DFT results

According to r²SCAN, ZrCrB4 (space group Pbam) has a mean atomic volume of 9.1 Å³/atom.
According to r²SCAN, Ru2TiGa (space group P4/mmm) has a mean atomic volume of 13.8 Å³/atom.
At the HSE06+D3 level, B2TeSeS2 (space group P-1) shows a mean atomic volume of 26.4 Å³/atom.
At the r2SCAN+rVV10 level, Nb4PTe4 (space group Pbam) (no spin) shows a mean atomic volume of 26.1 Å³/atom.
At the r2SCAN+rVV10 level, alpha-TeI (space group P-1) shows a mean atomic volume of 39.0 Å³/atom. In the lab, it shows a volume of 38.41 Å³/atom (diffraction).
At the HSE06 level, Na2Li3RuO4 (space group C2) shows a mean atomic volume of 11.7 Å³/atom.
According to vdW-DF3-opt2, ordered PtTe0.25Se0.75 (space group Cm) has a mean atomic volume of 20.5 Å³/atom.
At the SCAN+rVV10 level, ordered Sr0.75Ca0.25Se (space group Cmmm) shows a mean atomic volume of 29.4 Å³/atom.
According to r²SCAN, Ag2NiGeS4 (space group P1) has a mean atomic volume of 20.8 Å³/atom.
At the rigid-ion Morse (force field) level, Ba3Sc4O9 (space group R-3) shows a mean atomic volume of 14.6 Å³/atom.
According to r²SCAN, CaAg7F12 (space group Immm) has a mean atomic volume of 15.3 Å³/atom.
According to CAM-B3LYP+SOC, Pb2HgSe2Te (space group P-3m1) has a mean atomic volume of 29.5 Å³/atom.
According to r²SCAN, Y2Ta4Zn3C3 (space group C2/c) has a mean atomic volume of 15.6 Å³/atom.
At the optB86b-vdW level, RbFeMo2O8 (space group P-3m1) shows a mean atomic volume of 17.3 Å³/atom.
According to r2SCANh, ZrSn2Se4 (space group Pbam) has a mean atomic volume of 30.5 Å³/atom.
At the PET-OMAD-S (machine-learned potential) level, AgZnGaS3 (space group P1) shows a mean atomic volume of 20.4 Å³/atom.